alpha-Sn (Fd-3m): calculated and measured properties

### Band gap
| source | value | notes |
|---|---|---|
| DFT (PBE) | 0.00 eV | calculated |
| r2SCAN+rVV10 | 0.00 eV | calculated |
| PBEsol0 | 0.50 eV | calculated |
| LAK, on the r2SCAN structure | 0.00 eV | calculated |
| hybrid DFT (HSE06) | 0.00 eV | calculated |
| LDA (VWN) | 0.00 eV | calculated |
| optB86b-vdW | 0.00 eV | calculated |
| HSE12s | 0.00 eV | calculated |
| DFT (r2SCAN) | 0.00 eV | calculated |
| revPBE | 0.00 eV | calculated |
| PBE+SOC | 0.00 eV | calculated |
| DFT (PBEsol) | 0.00 eV | calculated |
| r2SCAN0 | 0.52 eV | calculated |
| PBE0 | 0.00 eV | calculated |
| expt. | 0.0 eV | α, 0 K |

### C12
| source | value | notes |
|---|---|---|
| PET-OMAD-S (machine-learned potential) | 33.83 GPa | calculated |
| BLYP | 19.6 GPa | calculated |
| DFT (r2SCAN) | 31.53 GPa | calculated |
| r2SCAN+D3 | 32.4 GPa | calculated |
| optB86b-vdW | 29.3 GPa | calculated |
| rev-vdW-DF2 | 24.16 GPa | calculated |
| DFT (LDA) | 32.48 GPa | calculated |
| hybrid DFT (HSE06) | 30.5 GPa | calculated |
| DFT (PBEsol) | 31.73 GPa | calculated |
| AM05 | 29 GPa | calculated |
| DFT (PBE) | 26.2 GPa | calculated |
| PBE0 | 31.3 GPa | calculated |
| vdW-DF2 | 19.5 GPa | calculated |
| optB88-vdW | 27.5 GPa | calculated |
| expt. | 29.3 GPa | inelastic neutron scattering |

### Heat capacity at 300 K
| source | value | notes |
|---|---|---|
| PET-OMAD-S (machine-learned potential) | 24.21 J/(K mol Sn) | calculated |
| DFT (r2SCAN) | 24.2 J/(K mol Sn) | calculated |
| DFT (PBEsol) | 24.26 J/(K mol Sn) | calculated |
| expt. | 6.16 cal/(mol K) | heat capacity, α (grey tin) |
| expt. | 25.77 J/(mol K) | heat capacity, grey, 298.15 K |

### Volume
| source | value | notes |
|---|---|---|
| PW91 | 36.73 Å³/atom | calculated |
| r2SCAN+D3(BJ) | 34.79 Å³/atom | calculated |
| BEEF-vdW | 37.9 Å³/atom | calculated |
| MS2 | 34.7 Å³/atom | calculated |
| DFT (PBEsol) | 34.93 Å³/atom | calculated |
| TM | 34.34 Å³/atom | calculated |
| DFT (r2SCAN) | 35.37 Å³/atom | calculated |
| SCAN | 34.99 Å³/atom | calculated |
| TPSS | 36.01 Å³/atom | calculated |
| PET-OMAD-S (machine-learned potential) | 34.79 Å³/atom | calculated |
| MS0 | 34.92 Å³/atom | calculated |
| DFT (PBE) | 36.83 Å³/atom | calculated |
| vdW-DF2 | 41.51 Å³/atom | calculated |
| hybrid DFT (HSE06) | 35.22 Å³/atom | calculated |
| expt. | 34.19 Å³/atom | diffraction |

### Bulk modulus
| source | value | notes |
|---|---|---|
| PET-OMat-S (machine-learned potential) | 33.85 GPa | calculated |
| PBE0 | 45 GPa | calculated |
| vdW-DF2 | 26.7 GPa | calculated |
| SevenNet-0 (machine-learned potential) | 36.67 GPa | calculated |
| vdW-DF3-opt2 | 38.1 GPa | calculated |
| DFT (r2SCAN) | 43.03 GPa | calculated |
| r2SCAN+D3 | 44.4 GPa | calculated |
| DFT (PBEsol) | 41.94 GPa | calculated |
| RPA, on the r2SCAN structure | 47.1 GPa | calculated |
| LAK | 35.56 GPa | calculated |
| DFT (PBE) | 35.79 GPa | calculated |
| r2SCAN+D4 | 44.2 GPa | calculated |
| DFT (LDA) | 45.66 GPa | calculated |
| optB88-vdW | 36.6 GPa | calculated |
| expt. | 42.6 GPa | α (diamond cubic) |
| expt. | 43 GPa | diamond cubic (alpha) |

### Lattice constant a
| source | value | notes |
|---|---|---|
| r2SCAN+D4 | 6.543 Å | calculated |
| RPBE | 6.732 Å | calculated |
| PBE+D3 | 6.572 Å | calculated |
| hybrid DFT (HSE06) | 6.556 Å | calculated |
| DFT (PBE) | 6.653 Å | calculated |
| rVV10 | 6.686 Å | calculated |
| HSE06+D3 | 6.461 Å | calculated |
| DFT (r2SCAN) | 6.566 Å | calculated |
| PBE+D3(BJ) | 6.573 Å | calculated |
| DFT (LDA) | 6.474 Å | calculated |
| LAK | 6.738 Å | calculated |
| DFT (PBEsol) | 6.537 Å | calculated |
| PBE0 | 6.546 Å | calculated |
| optB88-vdW | 6.632 Å | calculated |
| expt. | 6.489 Å | α |
| expt. | 6.491 Å | diamond cubic, phase stable below 13.2 C |